ZnCl6 (P-1); r2SCAN+rVV10; Zn 3d electron count per atom (filled states): 10; occupied Zn 3d band center relative to the valence band maximum: -5.43 eV; Cl 3p electron count per atom (filled states): 5.2; occupied Cl 3p band center relative to the valence band maximum: -2.38 eV
Zr2NbAg (P4/mmm); r²SCAN; formation enthalpy: -0.01 eV atom⁻¹
arsenic triselenide (R-3m); r2SCAN+rVV10; area-normalized exfoliation energy: 20.9 meV Å⁻²; E_exfol/atom: 51 meV/atom; ionisation energy I of the free-standing layer: 5.48 eV; electron affinity of an isolated layer: 4.57 eV
CaRu6P4 (P-6m2); r²SCAN; average QTAIM charge of Ca: 1.36 e; average QTAIM charge of Ru: 0.02 e; average QTAIM charge of P: -0.37 e
MgHfCu2 (P4/mmm); r²SCAN; L*: 77; color coordinate a*: 6; b* value: 7; CIELAB chroma C*: 10
MnPS (Pmn21); r²SCAN; stiffness matrix element C44: 54.8 GPa; stiffness matrix element C55: 32.6 GPa; stiffness matrix element C66: 41.8 GPa
Ba2Ag3Au (Fmmm); r²SCAN; R at λ = 450 nm: 50 %; R at λ = 550 nm: 52 %; R at λ = 633 nm: 57 %; R at λ = 650 nm: 58 %
C21H14N2O (P21); r2SCAN+rVV10 shifted to the HSE06 gap; refractive index for 589 nm light polarised at an angle of 44° to the a-axis: 1.90; refractive index nb at 589 nm: 1.93; n(589 nm) at 42° from c: 2.21
FePt2Co (Pmmm); PBEsol+DMFT; maximum dynamically screened moment of a d shell in the paramagnetic state: 2.564 μ_B; maximum instantaneous local moment of a d shell: 2.809 μ_B
FeCo4Pd (P3m1), cell parameters taken from FeCo4Ni; TASK; theoretical bandgap energy: 0.00 eV
Li2Ca3Al (P-3m1); r²SCAN; σ_abs/V for a small spherical nanoparticle in water at λ = 400–700 nm: 40 μm²/μm³; σ_abs/V for a small spherical nanoparticle in water at λ = 700–1350 nm: 9.0 μm²/μm³
Ca3Ag9Al2 (Immm); r²SCAN; mean atoms-in-molecules (AIM) basin volume for Ca: 14.8 Å^3; mean atoms-in-molecules (AIM) basin volume for Ag: 24.4 Å^3; mean atoms-in-molecules (AIM) basin volume for Al: 15.3 Å^3
FeNi2 (Immm); r²SCAN; unscreened plasma frequency: 6.54 eV; root-mean-square Fermi velocity: 5.38 ×10⁵ m/s; ρλ: 7.78 ×10⁻¹⁶ Ω m²; lowest Drude plasma frequency: 6.09 eV; ħω_p (max): 7.32 eV; resistivity–mean free path product along the best axis: 5.21 ×10⁻¹⁶ Ω m²
C2H10Co2F4N2O6P2 (C2/c); r2SCAN+rVV10; magnitude of the Co quadrupole coupling constant: 98.8 MHz; highest Co NQR frequency: 20.9 MHz; electric field gradient Vzz at C: 3.24 ×10²¹ V/m²; asymmetry parameter of the electric field gradient at C: 0.36; electric field gradient Vzz at P: 6.90 ×10²¹ V/m²; asymmetry parameter of the electric field gradient at P: 0.05
SnMoGe2 (Pmc21); GGA-PBEsol; formation enthalpy: 0.24 eV atom⁻¹
BaAuSi (P-6m2); r²SCAN; mean atoms-in-molecules (AIM) basin volume for Ba: 27.6 Å^3; mean atoms-in-molecules (AIM) basin volume for Au: 30.4 Å^3; mean atoms-in-molecules (AIM) basin volume for Si: 23.6 Å^3
ordered Mg0.5Hg0.5Te (I-42d); r2SCAN+rVV10; conduction-band effective mass parallel to the ab plane: 0.13 m_e; effective electron mass in the c direction: 0.14 m_e
Hf2TiPd4Sb4 (Pm); r²SCAN; absolute value of the spin moment μS at the Ti site (SOC included): 0.28 μ_B
rutile zinc fluoride, H interstitial (H_{i}), under the most favorable growth conditions for the defect; r2SCAN with HSE06 band edges; energy of formation for net charge +1 with the electron chemical potential at the VBM: -2.46 eV; energy of formation for net charge -1 with the electron chemical potential at the VBM: 7.73 eV
Ag2NiRhF8 (P2/m); HSE; largest sphere-integrated Ni moment magnitude: 1.72 μ_B; largest sphere-integrated Ag moment magnitude: 0.30 μ_B
Zr2TaSi2 (P4/mbm); r²SCAN; DFT-r2SCAN adsorption energy of atomic hydrogen: -1.44 eV; r²SCAN adsorption energy of OH: -2.543 eV; r2SCAN adsorption energy of H relative to that of OH: 1.11 eV
Zr4GaC3 (P63/mmc); r²SCAN; R at λ = 450 nm: 43 %; R at λ = 550 nm: 47 %; R at λ = 633 nm: 50 %; R at λ = 650 nm: 51 %
MgAu3 (P63/mmc); r²SCAN; imaginary dielectric function ε2 (interband only) at 3 eV: 7.0; imaginary dielectric function ε2 (interband only) at 5 eV: 4.2
V2TiMoO8 (Immm), (001) surface, film thickness 9.8 Å; DFT-LDA (remark: doubtful: it includes the strain energy of another functional's geometry); γ_surf: 0.95 J/m2
α-silicon nitride (P31c); GGA-PBEsol; lowest optical-branch frequency at the BZ center (negative for an imaginary mode): 190.9 cm⁻¹; average electronic part of the relative permittivity: 4.329; static refractive index n(0) averaged over directions: 2.080; refractive index difference ne − no: -0.017; vs experiment: refractive index 2.1 (α, single crystal); Si3N4 (P63/m): electronic permittivity 4
orthorhombic cadmium stannate, hole-type charge carriers; r2SCAN + SOC (remark: The undoped crystal's own electrons and holes change the coefficient by 10 μV/K or more up to 10¹⁸ per cm³ at 900 K, and the second set's often at heavier doping and lower temperature too. Those values hang on the gap, and on giving electrons and holes the same relaxation time. r2SCAN usually makes a gap too narrow. HSE06 gives these bands a gap of 2.05 eV); thermoelectric power (TEP) at 600 K with doping of 1e+18 per cubic centimetre: 810 μV/K; thermoelectric power (TEP) at 600 K with doping of 1e+19 per cubic centimetre: 612 μV/K; thermoelectric power (TEP) at 600 K with doping of 1e+20 per cubic centimetre: 413 μV/K; thermoelectric power (TEP) at 600 K with doping of 1e+21 per cubic centimetre: 216 μV/K
Cs3Y2ZrTe6 (C2/m); r2SCAN+rVV10; DOS at the Fermi level (SOC included): 0.12 per eV per atom
TiN(001) on a ζ-Fe2N-structured W2C(111) substrate; r2SCAN+rVV10; ideal work of separation: 2.85 J/m2; metal–substrate work of adhesion Wa (not exceeding 2σ_metal): 2.85 J/m2; contact angle θ: 53.3 deg; interfacial distance: 1.75 Å
C16H4F6P2Se2 (P-1), at 1.5 GPa; DFT-LDA; CBM effective mass: 3.77 m_e
Pd2BiSbAs2 (P21); HSE; theoretical bandgap energy: 0.00 eV
YRuSi (Pnma); r²SCAN; (ρλ)_max (worst transport axis): 30.6 ×10⁻¹⁶ Ω m²
Bi(SO3)F (P21/m); r²SCAN; Fröhlich polaron constant α of conduction electrons: 4.50; binding energy of the electron polaron: 254 meV; hole polaron coupling constant (Froehlich alpha): 6.69; mean polar LO phonon energy: 52 meV